[HSE06] lead diselenide (PbSe2) (Pnnm): V/N = 32.2 A^3/atom
[r2SCAN + SOC] YCu2ScO2Se2 (P4mm), p-type conduction (remark: The undoped crystal's own electrons and holes change the coefficient by 10 μV/K or more up to 10¹⁸ per cm³ at 900 K, and the second set's often at heavier doping and lower temperature too. Those values hang on the gap, and on giving electrons and holes the same relaxation time. r2SCAN usually makes a gap too narrow. HSE06 gives these bands a gap of 2.10 eV): S (900 K, doping 1e+18 cm⁻³) = 757 μV K⁻¹, S (900 K, doping 1e+19 cm⁻³) = 571 μV K⁻¹, S (900 K, doping 1e+20 cm⁻³) = 374 μV K⁻¹, S (900 K, doping 1e+21 cm⁻³) = 183 μV K⁻¹
[r2SCAN+U] (001)-oriented CaFeF5 surface (P2_1/c), half a plane of F termination above F, Fe, F, F, F, 2 Ca, F, F, F, Fe, F, 2 F and F, from the bulk band edges: surface ionization potential = 8.55 eV
[TM] FeCo2Ge (P4/mmm), +0.8% biaxial strain in the (001) plane: net magnetic moment μ = 1.37 Bohr magnetons per atom [experiment: unstrained FeCo2Ge (full-Heusler, Fm-3m): saturation moment per atom 1.385 μB]
[r2SCAN+U] CrV3Sb2(PO4)6 (P1): electron effective mass = 45.00 m_e
[TM] CsSnSe3 (P-1), (100) surface, 17.7 Å film (remark: doubtful: it includes the strain energy of another functional's geometry): surface energy = 0.20 J m⁻²
[r2SCAN] Y2Pt4ZnAl3 (P-4m2): 11 component of the elastic stiffness tensor in Voigt notation = 163 GPa, 12 component of the elastic stiffness tensor in Voigt notation = 136 GPa, 13 component of the elastic stiffness tensor in Voigt notation = 119 GPa, 33 component of the elastic stiffness tensor in Voigt notation = 185 GPa, 44 component of the elastic stiffness tensor in Voigt notation = 52.4 GPa, 66 component of the elastic stiffness tensor in Voigt notation = 55.9 GPa
[PET-OMat-S (machine-learned potential)] MgSn4SeTe4 (I4mm): formation energy = -0.41 eV per atom
[r2SCAN] BaPtAsO6 (P312): saturation magnetic polarisation Js = 0.089 T, Fermi-level spin polarization = -98 %
[r2SCAN] Y2ScMg3 (P4/mmm): formation energy = -0.08 eV per atom
[r2SCAN] kusachiite (copper bismuth oxide), neutral bismuth-site vacancy (VBi), Bi-rich: ΔEf = 4.32 eV
[AM05] NbPtSi (Pnma): DOS near EF (about ±0.4 eV) = 0.575 states/eV per atom
[r2SCAN] europium (Eu) (P6_3/mmc): B0 = 17 GPa [experiment: Eu (bcc, Im-3m): bulk modulus 8.3 GPa (300 K)]
[r2SCAN+rVV10] Bi2NiSiS6 (I4/mcm): V/N = 21.0 A^3/atom
[r2SCAN+U+rVV10] (VO)2F4·3H2O (C2/c): mass-specific isochoric heat capacity at 298 K = 0.950 J/(g K)
[r2SCAN] SrCuZnAl (R3m): CIE 1976 lightness = 77, a* value = -1, CIELAB b* = 7, chroma (C*ab) = 7